Computed values

RbAg3TeSe in P3m1 | MACE-MPA-0 (machine-learned potential) | incompressibility: 12 GPa
rhombohedral MnRh$_4$Ge$_2$ in R$\bar{3}$m | r²SCAN | incompressibility: 199 GPa
triclinic C$_{12}$H$_{24}$CdCl$_6$N$_4$O$_2$ in P$\bar{1}$ | r²SCAN+rVV10 | incompressibility: 20 GPa
CaGa2SiN4 in I-42m | r²SCAN | incompressibility: 161 GPa
rhombohedral ScIn$_3$S$_6$ in R3 | r²SCAN | incompressibility: 84 GPa
rhombohedral CaB$_2$HfO$_6$ in R$\bar{3}$c | PBEsol | incompressibility: 120 GPa
tetragonal Pt$_2$NiGa in I4/mmm | r²SCAN | incompressibility: 217 GPa
tetragonal Ca$_4$Al$_6$CrO$_{16}$ in I$\bar{4}$ | r²SCAN | incompressibility: 79 GPa
Ca6AgIn2 in P42/mnm | r²SCAN | incompressibility: 30 GPa
rhombohedral CdSb$_2$Se$_2$S$_2$ in R$\bar{3}$m | r²SCAN+D4 | incompressibility: 38 GPa
rhombohedral SnGe$_9$ in R3m | MACE-MPA-0 (machine-learned potential) | incompressibility: 69 GPa
Ca5In2As6 in Pbam | r²SCAN+rVV10 | incompressibility: 53 GPa
tetragonal CaTh(AsO$_4$)(PO$_4$) in I$\bar{4}$m2 | r²SCAN | incompressibility: 127 GPa
orthorhombic CrF$_3$ in Pnma | r²SCAN+U | incompressibility: 27 GPa; vs observed: CrF3 (R-3c): bulk modulus = 29.2 GPa (high-pressure neutron powder diffraction)
tetragonal WRhNiAg in P4mm | PET-OMat-S (machine-learned potential) | incompressibility: 192 GPa
monoclinic Mg$_2$HgSe$_3$ in Cc | r²SCAN+rVV10 | incompressibility: 51 GPa
YMn6Si6 in P6/mmm, hexagonal | r²SCAN | incompressibility: 156 GPa
rutile TiO$_2$ | PBEsol | incompressibility: 228 GPa; vs observed: bulk modulus = 210 GPa (rutile, 298 K)
AgInZrF8 in Cc | r²SCAN | incompressibility: 61 GPa
orthorhombic Sc$_6$Co$_5$Ir in Cmmm | r²SCAN | incompressibility: 111 GPa
trigonal NiCu$_2$Zn$_6$ in P$\bar{3}$m1 | r²SCAN | incompressibility: 125 GPa
hexagonal SrYSi$_4$N$_7$ in P6$_3$mc | r²SCAN | incompressibility: 185 GPa
monoclinic CuZnF$_5$ in C2/c | r²SCAN | incompressibility: 85 GPa
tetragonal CaCoSn in P4/nmm | PBEsol | incompressibility: 57 GPa
Bi2FeSnO6 in P21/c, monoclinic | r²SCAN+U | incompressibility: 147 GPa
cubic Li$_3$Bi | r²SCAN | incompressibility: 30 GPa
Mg3Ir2In3 in P-62m | r²SCAN | incompressibility: 87 GPa
tetragonal Hg$_2$SnSiP$_4$ in I$\bar{4}$ | r²SCAN | incompressibility: 74 GPa
GaSbO3 in R-3 | r²SCAN+rVV10 | incompressibility: 46 GPa
hexagonal W$_2$RhC in P6$_3$/mmc | MACE-MPA-0 (machine-learned potential) | incompressibility: 244 GPa
Mg2ZrZn4 in Immm | r²SCAN | incompressibility: 76 GPa
Sr2MgZn in P4/mmm | r²SCAN | incompressibility: 24 GPa